First-principles data

PET-MAD, harmonic, on a structure that the potential relaxed and DFT didn't run on Ag₃BiS₃ (P1̄) finished: edge ratio ν_high/ν_low of the lowest-lying vibrational band gap predicted by an ML potential (1 for a gapless spectrum) = 1.12, E_ZP (ML potential) = 24.5 meV per atom, vibrational entropy at 298 K by a learned potential = 310.8 J/(mol K)
PET-MAD, harmonic (on a structure that the potential relaxed and DFT didn't) run on Pt₆Cu₂B (Fm3̄m) finished: edge ratio ν_high/ν_low of the lowest-lying vibrational band gap predicted by an ML potential (1 for a gapless spectrum) = 2.66, E_ZP (ML potential) = 31.1 meV per atom, vibrational entropy at 298 K by a learned potential = 358.2 J/(mol K), harmonic heat capacity at 298 K by a learned potential = 206.1 J/(mol K)
PET-OMat, harmonic, on a structure that the potential relaxed and DFT didn't run on LaCoO3 (P-1) finished: edge ratio ν_high/ν_low of the lowest-lying vibrational band gap predicted by an ML potential (1 for a gapless spectrum) = 1, E_ZP (ML potential) = 50.3 meV per atom, vibrational entropy at 298 K by a learned potential = 120.0 J/(mol K)
a learned potential, quasi-harmonic to first order, at constant pressure, on a structure that the potential relaxed and DFT didn't run on Na₆PdI₈ (Fm3̄m) finished: constant-pressure heat capacity at room temperature from a machine-learning potential = 381 J/(mol K)
PET-OMAD-S (machine-learned potential) run on ordered Mg₀.₇₅Cd₀.₂₅O (Pm3̄m) finished: linear CTE α_avg (300 K) = 13.54 ppm/K, heat-capacity-weighted average of the mode Grüneisen parameters at room temperature = 1.934, C_p(300 K) = 42.00 J/(mol K), 298.15 K entropy = 39.58 J/(mol K)
PBEsol, harmonic run on LiBaInSb2 (I-4m2), element: Ba finished: upper bound over lower bound of the lowest phononic bandgap from DFT-PBEsol (taken as 1 without a gap) = 1.67, E_ZPE from PBEsol phonons = 23.1 meV per atom, S_vib (298 K, PBEsol) = 219.5 J/(mol K), average Ba vibrational frequency (PBEsol) = 62 cm⁻¹, mean force constant of Ba (PBEsol) = 34 N/m, one-dimensional root mean square displacement of barium atoms at 0 K (PBEsol) = 0.0474 Å
PBEsol, quasi-harmonic to first order, at constant pressure, with the electrons' part, if any run on YbAuHg (P6̄2m) finished: molar heat capacity C_p at room temperature using the PBEsol functional = 78.3 J/(mol K)
r2SCAN, quasi-harmonic to first order, at constant pressure, with the electrons' part, if any run on KMgBS₃ (P2₁3) finished: heat capacity at constant pressure at room temperature (r2SCAN) = 129.6 J/(mol K)
PBEsol, quasi-harmonic to first order, at constant pressure, with the electrons' part, if any run on LaYAu (Pnma) finished: molar heat capacity C_p at room temperature using the PBEsol functional = 76.5 J/(mol K)
PET-OMAD-S (machine-learned potential) run on AlB2-type zirconium diboride (ZrB2), at 2.5 GPa finished: lowest zone-center optical phonon frequency (negative if imaginary) = 448.2 cm⁻¹, linear CTE α_avg (300 K) = 5.601 ppm/K, linear thermal expansion coefficient perpendicular to the c axis at room temperature = 3.706 ppm/K, linear thermal expansion coefficient parallel to the c axis at room temperature = 9.389 ppm/K, heat-capacity-weighted average of the mode Grüneisen parameters at room temperature = 1.392, C_p(300 K) = 49.62 J/(mol K) [observed: ZrB2 (AlB2 type, P6/mmm) at ambient pressure: linear thermal expansion coefficient = 6.8 10⁻⁶/K; ZrB2 (P6/mmm) at ambient pressure: linear thermal expansion coefficient = 5.9 10⁻⁶/K (along c, 300 K, high-temperature X-ray powder diffraction), heat capacity = 48.064 J/(mol K) (298 K); ZrB2 (hexagonal, P6/mmm) at ambient pressure: linear thermal expansion coefficient = 6.8 10⁻⁶/K (in the basal plane, 298 to 1273 K)]
PBEsol, harmonic, at constant volume run on Ba₂YInSe₅ (Cmc2₁) finished: isochoric heat capacity at T = 298 K from harmonic lattice dynamics (DFT-PBEsol) = 217.8 J/(mol K)
PBEsol, harmonic run on CaMnO₂ (R3̄m) finished: isochoric heat capacity at T = 298 K from harmonic lattice dynamics (DFT-PBEsol) = 86.0 J/(mol K)
r2SCAN, harmonic, at constant volume run on lanthanum yttrium oxide (LaYO₃) (R3c) finished: r2SCAN harmonic phonon heat capacity at 298 K = 105.0 J/(mol K)
harmonic phonons (r2SCAN, with PBE+U's Born charges) run on hematite (iron(III) oxide) (Fe2O3) finished: r2SCAN vibrational entropy at 298 K = 88.0 J/(mol K), lowest wavenumber of the cell-doubling phonons calculated with r2SCAN (negative if imaginary) = 113 cm⁻¹, highest zone-centre mode frequency from r²SCAN, neglecting LO–TO splitting = 636 cm⁻¹, ⟨ω_ph⟩ (r2SCAN) = 355 cm⁻¹, zero-point energy E_ZP from r2SCAN phonons = 65.9 meV per atom, softest unstable phonon frequency calculated with the r2SCAN functional (negative, or 0 if there is none) = 0 cm⁻¹ [observed: standard entropy = 87.4 J/(mol K) (from free-energy function at 298.15 K), highest zone-centre phonon = 614 cm⁻¹ (corundum-type alpha, powder, Raman)]
r2SCAN+rVV10, harmonic run on K₆CaTeSe₃ (P6₃mc), element: K finished: r2SCAN ratio of the top to the bottom of the first phonon gap (1 if gapless) = 1.17, zero-point energy E_ZP from r2SCAN phonons = 20.2 meV per atom, r2SCAN vibrational entropy at 298 K = 490 J/(mol K), centroid of the K-projected phonon DOS calculated with r2SCAN = 104 cm⁻¹, mean force constant of K from dispersion-corrected r2SCAN = 28 N/m, 1D u_rms(K) at 0 K (r2SCAN) = 0.07 Å
PET-OMat, anharmonic (SCPH), at 300 K, on a structure that the potential relaxed and DFT didn't run on LiLaBe₄C₄ (P4/mmm), temperature: 300 finished: V(300 K) from SCPH with an ML potential = 9.26 Å^3/atom, vibrational entropy at room temperature from SCPH with a machine-learning potential = 133 J/(mol K)
PBEsol run on PbFBr (P4/nmm) finished: lowest zone-center optical phonon frequency (negative if imaginary) = 42.81 cm⁻¹, linear CTE α_avg (300 K) = 29.59 ppm/K, heat-capacity-weighted average of the mode Grüneisen parameters at room temperature = 2.184, C_p(300 K) = 76.38 J/(mol K), 298.15 K entropy = 129.72 J/(mol K)
r2SCAN+rVV10, harmonic, at constant volume run on osmium ditelluride (OsTe₂) (Pnnm), element: Te finished: r2SCAN harmonic phonon heat capacity at 298 K = 70.8 J/(mol K)
PBEsol, harmonic run on LiCaAuSn (F4̄3m) finished: upper bound over lower bound of the lowest phononic bandgap from DFT-PBEsol (taken as 1 without a gap) = 1.27, E_ZPE from PBEsol phonons = 29.3 meV per atom, S_vib (298 K, PBEsol) = 151.6 J/(mol K), isochoric heat capacity at T = 298 K from harmonic lattice dynamics (DFT-PBEsol) = 93.6 J/(mol K)
a learned potential, harmonic, at constant volume, on a structure that the potential relaxed and DFT didn't run on Li2WO4 (P212121) finished: harmonic heat capacity at 298 K by a learned potential = 125.3 J/(mol K)
r2SCAN, harmonic run on Zr₃Ni₃Sb₄ (I4̄3d) finished: r2SCAN vibrational entropy at 298 K = 342 J/(mol K), lowest wavenumber of the cell-doubling phonons calculated with r2SCAN (negative if imaginary) = 63 cm⁻¹, highest zone-centre mode frequency from r²SCAN, neglecting LO–TO splitting = 273 cm⁻¹, ⟨ω_ph⟩ (r2SCAN) = 158 cm⁻¹, zero-point energy E_ZP from r2SCAN phonons = 29.4 meV per atom, softest unstable phonon frequency calculated with the r2SCAN functional (negative, or 0 if there is none) = 0 cm⁻¹
PBEsol run on Ga₃BAs₄ (P4̄3m) finished: linear CTE α_avg (300 K) = 6.167 ppm/K, heat-capacity-weighted average of the mode Grüneisen parameters at room temperature = 0.823, C_p(300 K) = 178.48 J/(mol K), 298.15 K entropy = 231.68 J/(mol K)
PET-MAD, harmonic, on a structure that the potential relaxed and DFT didn't run on NaRhIrAs₂ (I4̄m2), element: Na finished: edge ratio ν_high/ν_low of the lowest-lying vibrational band gap predicted by an ML potential (1 for a gapless spectrum) = 1.15, E_ZP (ML potential) = 28.1 meV per atom, vibrational entropy at 298 K by a learned potential = 185.0 J/(mol K), MLIP-predicted mean sodium phonon frequency = 106 cm⁻¹, force constant averaged over Na atoms (ML potential) = 16 N/m
r2SCAN+rVV10, harmonic, at constant volume run on K₂CaGe₂Te₂O₁₂ (P3̄) finished: r2SCAN harmonic phonon heat capacity at 298 K = 348 J/(mol K)
PBEsol, harmonic, at constant volume run on BaAgO2Cl (Fmmm) finished: isochoric heat capacity at T = 298 K from harmonic lattice dynamics (DFT-PBEsol) = 107.0 J/(mol K)
PBEsol run on InAl₂P₂Sb (P3m1) finished: lowest zone-center optical phonon frequency (negative if imaginary) = 39.13 cm⁻¹, linear CTE α_avg (300 K) = 1.815 ppm/K, heat-capacity-weighted average of the mode Grüneisen parameters at room temperature = 0.222, C_p(300 K) = 134.40 J/(mol K), 298.15 K entropy = 179.64 J/(mol K)
PBEsol, harmonic, at constant volume run on ordered Cd₀.₅Zn₀.₅Te (R3m) finished: isochoric heat capacity at T = 298 K from harmonic lattice dynamics (DFT-PBEsol) = 48.4 J/(mol K)
a learned potential, quasi-harmonic to first order, at constant pressure, on a structure that the potential relaxed and DFT didn't run on Zr₅IrBi₃ (P6₃/mcm) finished: constant-pressure heat capacity at room temperature from a machine-learning potential = 221.4 J/(mol K)
PBEsol, harmonic run on KNi₂P₂ (I4/mmm) finished: upper bound over lower bound of the lowest phononic bandgap from DFT-PBEsol (taken as 1 without a gap) = 1.46, E_ZPE from PBEsol phonons = 38.5 meV per atom, S_vib (298 K, PBEsol) = 152.5 J/(mol K), isochoric heat capacity at T = 298 K from harmonic lattice dynamics (DFT-PBEsol) = 112.5 J/(mol K)
PBEsol run on NaYS2 (R-3m) finished: lowest zone-center optical phonon frequency (negative if imaginary) = 128.6 cm⁻¹, linear CTE α_avg (300 K) = 16.91 ppm/K, linear thermal expansion coefficient perpendicular to the c axis at room temperature = 12.41 ppm/K, linear thermal expansion coefficient parallel to the c axis at room temperature = 25.93 ppm/K, heat-capacity-weighted average of the mode Grüneisen parameters at room temperature = 1.382, C_p(300 K) = 94.72 J/(mol K)
PBEsol, harmonic run on CsKTe₃ (Cmc2₁) finished: upper bound over lower bound of the lowest phononic bandgap from DFT-PBEsol (taken as 1 without a gap) = 1, E_ZPE from PBEsol phonons = 13.7 meV per atom, S_vib (298 K, PBEsol) = 268.0 J/(mol K), isochoric heat capacity at T = 298 K from harmonic lattice dynamics (DFT-PBEsol) = 123.0 J/(mol K)
PET-MAD, harmonic (on a structure that the potential relaxed and DFT didn't) run on Li7Ba2Pd (R3m), element: Ba finished: edge ratio ν_high/ν_low of the lowest-lying vibrational band gap predicted by an ML potential (1 for a gapless spectrum) = 1, E_ZP (ML potential) = 34.6 meV per atom, vibrational entropy at 298 K by a learned potential = 349 J/(mol K), harmonic heat capacity at 298 K by a learned potential = 229 J/(mol K), MLIP-predicted mean barium phonon frequency = 59 cm⁻¹, rms displacement of Ba along one axis at 298 K from a machine-learned potential = 0.162 Å